DFT results

Li2NiF5 [Cm] / r2SCAN+U / theoretical bandgap 1.81 eV
Zr₆IrPb₂ [P6̄2m] / anisotropic Eliashberg theory in PBEsol / T_c obtained by solving the anisotropic Eliashberg equations 3.7 K
KAsO2 [Pbcm] / r2SCAN+rVV10 / cell volume per atom 17.3 Å³ per atom; vs experimental value: volume = 18.03 Å³/atom (diffraction)
NaLiZnSe₂ [P3m1] / a calculation of effective masses (r2SCAN on HSE06's structure, without spin-orbit coupling) / avg. m_h* 1.48 mₑ / electron density-of-states effective mass 0.18 mₑ / m*_e along the lightest axis 0.15 mₑ / effective electron mass m_n* in the direction of largest mass 0.26 mₑ / splitting between the lowest and next conduction bands at the conduction band minimum 3.05 eV / DOS effective mass m_d* for holes 2.73 mₑ
InAlP₂ [P4̄m2] / HSE06@PBE / theoretical bandgap 2.26 eV; vs experimental value: Al0.5In0.5P (alloy, F-43m): smallest direct gap = 2.69 eV (film, 5 K)
ScGaS₂ [R3̄m] / r2SCAN / ΔE_f -1.41 eV atom⁻¹
NbSSe, 2D slab, bilayer, parallel stacking, Se above a hollow site / LDA / average DOS within approximately ±0.2 eV of the Fermi level 0.877 states/eV per atom / bilayer binding energy 0.305 J/m²
TlTeO3F3 [R3] / r2SCAN+rVV10 / ρ_calc 6.57 g/cm³ / energy relative to the most stable decomposition products 103 meV per atom / atomization energy per atom 3.45 eV atom⁻¹
RbZnP3O9 [R3] / DD-r2SCANH with spin-orbit coupling / smallest vertical gap relative to the band gap E_g, both from DD-r2SCANH 0.33 eV
gamma-MoC [P-6m2], at 10 GPa / PBEsol / average DOS within approximately ±0.2 eV of the Fermi level 0.204 states/eV per atom / average electron speed at the Fermi level 5.868 10⁵ m/s / direction-averaged ω_p 4.402 eV / in-plane Drude plasma frequency 4.559 eV / c-axis unscreened plasma energy 4.069 eV / directionally averaged resistivity–mean free path product 15.78 10⁻¹⁶ Ω m²
Rb₂TlBiF₆ [Fm3̄m] / HSE06 / theoretical direct gap E_g^dir 3.87 eV
AtO₃H [P2₁2₁2₁] / HSE06 with spin-orbit coupling / bandgap calculated using HSE06 with SOC 2.56 eV / HSE06 spin splitting at the valence band maximum 26 meV / HSE06 Rashba coefficient α_R at the VBM 0.23 eV Å / uniaxial share of the spin texture around the valence band maximum, calculated with HSE06 100 % / overall single-axis fraction of the VBM spin texture (HSE06) 100 % / CB-edge spin splitting Δ_c from HSE06 122 meV